formula; symmetry; functional; result; experiment
monoclinic Fe3NiO5F; P2_1/c; r2SCAN+U; calculated minimum direct energy gap 2.45 eV; -
orthorhombic ZnSr2P2; Ibam; DFT-HSE06; calculated minimum direct energy gap 1.72 eV; -
monoclinic Mo3W2Te6Cl6; Cm; r2SCAN+rVV10; calculated minimum direct energy gap 0.91 eV; -
rhombohedral NiKAsO4; R-3; DFT-HSE06; calculated minimum direct energy gap 4.78 eV; -
rhombohedral Lu2NaRbO4; R-3m; DFT-HSE06; calculated minimum direct energy gap 5.40 eV; -
CsRb4F5; I4/m; DFT-HSE06; calculated minimum direct energy gap 7.25 eV; -
tetragonal AlGaBaSe4; I-4; DFT-HSE06; "calculated minimum direct energy gap 3.70 eV; mass density 4.32 g/cc; decomposition energy (negative if stable) 60 meV atom⁻¹"; -
monoclinic BiBaBS4; C2/m; DFT-HSE06; calculated minimum direct energy gap 2.92 eV; band gap 2.34 eV (experimental value quoted from Geng et al.)
Ag2SiP2; I-42d; DFT-HSE06; calculated minimum direct energy gap 0.63 eV; -
K3InBr4; Pm-3m; DFT-HSE06; calculated minimum direct energy gap 2.66 eV; -
α-SnS; Pnma; DFT-PBE; calculated minimum direct energy gap 1.10 eV; smallest direct gap 1.3 eV (orthorhombic, approximate)
hexagonal BeKB3N4; P-6m2; DFT-r2SCAN; calculated minimum direct energy gap 2.97 eV; -
rhombohedral RbCsI2; R-3m; DFT-HSE06; calculated minimum direct energy gap 4.94 eV; -
Li7Ge2AsO10; C2/m; DFT-HSE06; calculated minimum direct energy gap 5.53 eV; -
orthorhombic HF4N; Cmc2_1; DFT-r2SCAN; calculated minimum direct energy gap 7.35 eV; -
In2Se2S; Cc; DFT-PBEsol; calculated minimum direct energy gap 0.91 eV; -